formula; symmetry; method; result; measured
Al2O3; Pbca, No. 61; HSE06 hybrid DFT; "calculated direct gap Eg^dir 7.67 eV; calculated E_gap with SO coupling 7.66 eV"; "Al2O3 (sapphire, R-3c): band gap = 9.0 eV; Al2O3 (α, R-3c): band gap = 8.7 eV (single crystal)"
MgCrSF5; P1; HSE06 hybrid DFT; calculated direct gap Eg^dir 2.40 eV; -
LiHF2; R-3m; r2SCAN meta-GGA; calculated direct gap Eg^dir 9.33 eV; -
BiGaO6Se; P-31c, No. 163; HSE06 hybrid DFT; "calculated direct gap Eg^dir 3.53 eV; calculated E_gap with SO coupling 2.72 eV; calculated min. direct gap (incl. SOC) 2.93 eV"; -
Cs3AsTe3; C2/c; HSE06 hybrid DFT; calculated direct gap Eg^dir 1.48 eV; -
Br6MnTl; C2/m, No. 12; HSE06 hybrid DFT; "calculated direct gap Eg^dir 1.26 eV; calculated E_gap with SO coupling 1.06 eV"; -
Cs2O3Pu; Cmc2_1, No. 36; HSE06 hybrid DFT; calculated direct gap Eg^dir 3.17 eV; -
Ba3IrO6Zn; C2/c, No. 15; HSE06 hybrid DFT; calculated direct gap Eg^dir 1.51 eV; -
C16H19NO2; P21; HSE06 hybrid DFT; "calculated direct gap Eg^dir 4.92 eV; calculated E_gap with SO coupling 4.92 eV"; -
CdTe2; Pa-3, No. 205; HSE06 hybrid DFT; "calculated direct gap Eg^dir 1.30 eV; calculated E_gap with SO coupling 0.98 eV"; CdTe2 (Pa-3): band gap = 1.08 eV (film, indirect gap)
Br2O6Sr; Cc, No. 9; GW (G₀W₀@r2SCAN); "calculated direct gap Eg^dir 7.60 eV; spectral weight of the quasiparticle peak at the VBM 0.78; quasiparticle renormalization factor Z at the CBM 0.83; calculated E_gap with SO coupling 7.56 eV; calculated min. direct gap (incl. SOC) 7.56 eV"; -
Zn2SeS; P-4m2; HSE06 hybrid DFT; "calculated direct gap Eg^dir 2.76 eV; calculated E_gap with SO coupling 2.67 eV"; -